Calculated properties

r2SCAN+rVV10 predicts that Cs4PtP2S8 in P-1 has a gap slope with pressure of 22.6 meV/GPa, a calculated gap slope with log volume of -0.33 eV, a calculated least direct gap slope with log volume of -0.72 eV and a hydrostatic bulk modulus of 14.6 GPa.
r²SCAN gives PtSiSb in P21/c (at 600 K) a lattice thermal conductivity of 9.9 W/(m K), an isotopically pure lattice thermal conductivity of 10 W/(m K), a lattice thermal conductivity in 100 nm grains of 5.7 W/(m K), a lattice thermal diffusivity of 4.8 mm²/s, an isochoric heat capacity of 2.05 MJ/(m³ K) and a heat capacity weighted anharmonic linewidth percent of frequency of 1.2.
r²SCAN gives tetragonal Mg4Pd15Sn in P4/mmm a mean Bader basin volume (Mg) of 5.4 Å³, a mean Bader basin volume (Pd) of 18.0 Å³ and a mean Bader basin volume (Sn) of 15.2 Å³.
r²SCAN gives tetragonal HfPd9Ga2 in P4/mmm a nearest neighbours (Pd–Ga) of 2.70 Å, a nearest neighbours (Pd–Pd) of 2.74 Å and a nearest neighbours (Hf–Pd) of 2.79 Å.
r2SCAN+rVV10 gives monoclinic GeNb2Te4 in P21/c a band centre from the valence band top (filled shells, Te 5s) of -11.53 eV, an electrons per atom (filled shells, Te 5p) of 4.1 and a band centre from the valence band top (filled shells, Te 5p) of -3.24 eV.
r²SCAN predicts that tetragonal VPt2Zn in P4/mmm has an absorption of a small sphere in water (400 to 700 nm) of 11 μm²/μm³ and an absorption of a small sphere in water (700 to 1350 nm) of 4.0 μm²/μm³.
r2SCAN+U predicts that orthorhombic CaCoSnO4 in Imma has a nearest neighbours (Sn–O) of 2.05 Å, a nearest neighbours (Co–O) of 2.13 Å and a nearest neighbours (Ca–O) of 2.20 Å.
r²SCAN predicts that cubic Mg4RhPt6Si6 in Im-3m has a formation energy of -0.83 eV per atom.
r²SCAN predicts that tetragonal Y2Ir4Ga3Sn in P-4m2 has a permittivity at 633 nm (ε1) of -0.55 and a permittivity at 633 nm (ε2) of 21.
As measured, GeV4S8 (F-43m) has a band gap of 0.3 eV (single crystal, dc resistivity). HSE gives lacunar spinel GeV4S8 a calculated band gap of 1.03 eV.
GGA-PBEsol gives rhombohedral Hg7Se5Te2 in R3m (+1.5% biaxial strain in the (0001) plane, other dimensions held) a calculated band gap of 0.00 eV.
r2SCAN+U predicts that a (11-2)-oriented surface of monoclinic SrLaNiTaO6 in Pc has a surface energy of 1.36 J/m².
r²SCAN predicts that Ti4AlCN2 in P63/mmc has a volume of 11.4 Å³ per atom.
r²SCAN gives tetragonal Nb2Co2Ga in P4/mbm an absorption of a small sphere in water (400 to 700 nm) of 8.7 μm²/μm³ and an absorption of a small sphere in water (700 to 1350 nm) of 3.2 μm²/μm³.
r²SCAN gives orthorhombic LuNiGe in Pnma a reflectance (450 nm) of 41 %, a reflectance (550 nm) of 47 %, a reflectance (633 nm) of 50 % and a reflectance (650 nm) of 51 %.
HSE gives a (100)-oriented surface of anticotunnite Li2O (Li termination above Li and 2 O, from the bulk band edges) a surface ionization energy of 4.45 eV.
r²SCAN predicts that tetragonal Cu4TiTe4 in I-42m has a rms displacement along one axis at 298 K (Cu) of 0.118 Å, a rms displacement along one axis at 298 K (Ti) of 0.083 Å and a rms displacement along one axis at 298 K (Te) of 0.098 Å.
optB86b-vdW gives orthorhombic Pd2S3 in Pmmn a barrier to sliding of 4.06 meV/Å².
vdW-DF-cx gives SrPdH2 in R-3m a formation energy of -0.55 eV per atom.
r2SCAN+rVV10 with HSE06 band edges gives a missing Ge atom (V_Ge) in monoclinic GeSi2As3 in C2/m (in the growth that favours it most) (remark: further charges may be stable) a formation energy with Fermi level in mid gap of 1.90 eV.
r²SCAN predicts that cubic Ti6Sn2N in Fm-3m has an interband ε2 (3 eV) of 10 and an interband ε2 (5 eV) of 9.8.
r2SCAN+U predicts that orthorhombic Na2CoCl4 in Pnma has a net magnetic moment of 0.00 μB per atom.
r²SCAN gives orthorhombic Mg3CdO4 in Pmn21 a nearest neighbours (Mg–O) of 1.96 Å and a nearest neighbours (Cd–O) of 2.18 Å.
r2SCAN with the coupling to phonons gives tetragonal HoCoGe3 in I4mm a Sommerfeld coefficient γ in r2SCAN of 4.46 mJ/(mol K²).
r2SCAN+rVV10 predicts that Zr0.38Nb0.33Hf0.29O2.17 glass (remark: a learned potential made the glass) has a mean Born charge (Hf) of 5.28 e, a mean Born charge (Nb) of 5.96 e, a mean Born charge (O) of -2.55 e and a mean Born charge (Zr) of 5.34 e.
r²SCAN gives interstitial Li in wadsleyite (Mg2SiO4) in Imma a volume that one added Li atom takes up of 11.7 Å³ and a change of the cell's net moment with one Li atom added of 0.00 μB.
r²SCAN gives AgPtPS2 in Cmc21 (remark: signs depend on the cell's orientation) a Pockels coefficient (r42) of -4.03 pm/V, a Pockels coefficient (r23) of -3.66 pm/V, a Pockels coefficient (r33) of 1.01 pm/V, a Pockels coefficient (r51) of -0.06 pm/V and a Pockels coefficient (r13) of -0.03 pm/V.
r²SCAN predicts that the Nb3In/AlGaN2 (000-1) contact has an interface energy of 0.27 J/m².
r²SCAN gives rhombohedral Sc2GaAl2N5 in R-3m (remark: doubtful) a lattice thermal conductivity across the c axis at 300 K of 10.95 W/(m K).
r²SCAN predicts that CaEuU2O8 in R-3m has a shear modulus of 62.2 GPa, a Young's modulus of 166 GPa, a Poisson ratio of 0.33, a density of 8.48 g/cm³, a hydrostatic bulk modulus of 163 GPa and a universal anisotropy index of 1.7.
OFR2 gives tetragonal Sc8FeRuCo2 in P422 (1 + 1 superlattice) (remark: doubtful: it includes the strain energy of another functional's geometry) a formation energy of -0.23 eV per atom.
r²SCAN gives orthorhombic Zr2Ni2In in Cmmm a permittivity at 633 nm (ε1) of 5.6 and a permittivity at 633 nm (ε2) of 19.